MgPd3Ag [C2/c] was studied in r²SCAN, where its K_0 equals 134 GPa.
Y2Si2O7 [P21/m] was studied in r²SCAN, where its K_0 equals 116 GPa. Experimentally, Y2Si2O7 (γ, P21/c) has a bulk modulus of 112 GPa (ceramic).
ScRhIn [P-62m] was studied in r²SCAN, where its K_0 equals 118 GPa.
Sr2Co2O5 [Ima2] was studied in r²SCANh, where its K_0 equals 113 GPa.
Ba2Pd3AgSb4 [P-4m2] was studied in r²SCAN+rVV10, where its K_0 equals 77 GPa.
Within r²SCAN, YZr3C2O2 [R-3m] is found to have a K_0 of 192 GPa.
UB4 [P4/mbm] was studied in r²SCAN, where its K_0 equals 184 GPa. When UB4 (P4/mbm) is measured, the bulk modulus is 194.2 GPa (polycrystal, resonant ultrasound).
SrRh2Sn2 [P4/nmm] was studied in PET-OMAD-S (machine-learned potential), where its K_0 equals 99 GPa.
ZrNi5Al2 [I4/mmm] was studied in r²SCAN, where its K_0 equals 180 GPa.
LaNi2Al3 [Cmcm] was studied in r²SCAN, where its K_0 equals 105 GPa.
Ag4Zn4Ga [I4/mmm] was studied in r²SCAN, where its K_0 equals 97 GPa.
La3Mg2In4 [C2/m] was studied in r²SCAN, where its K_0 equals 49 GPa.
ordered CuGaTe0.5Se1.5 [C2] was studied in r²SCAN, where its K_0 equals 65 GPa.
Y3Cu4As4O2 [I4/mmm] was studied in r²SCAN, where its K_0 equals 95 GPa.
Within r²SCAN+U, Mn3FeCr8O16 [Cm] is found to have a K_0 of 189 GPa.
Within rVV10, C6H6N2OTe2 [P21] is found to have a K_0 of 17 GPa.